* YHfN2 (space group R-3m): DFT-r2SCAN volume per atom 12.9 Å3/atom
* Mg3ZnSeTe3 (space group Cm): PET-OMat-S (machine-learned potential) volume per atom 31.4 Å3/atom
* TiO2 (space group C2/m): DFT-r2SCAN volume per atom 12.8 Å3/atom; vs lab value: TiO2 (P42/mnm): volume 10.39 Å³/atom (diffraction)
* tetragonal IrBaTe2 (space group P4/nmm): DFT-r2SCAN volume per atom 30.5 Å3/atom
* orthorhombic InBr (space group Cmcm): DFT-r2SCAN volume per atom 32.5 Å3/atom; vs lab value: volume 32.67 Å³/atom (diffraction)
* monoclinic IrYLaO5 (space group C2/m): DFT-r2SCAN volume per atom 14.3 Å3/atom
* AgPS (space group Pnma): DFT-r2SCAN volume per atom 20.8 Å3/atom
* orthorhombic AlCo2Ho6 (space group Immm): DFT-r2SCAN volume per atom 23.8 Å3/atom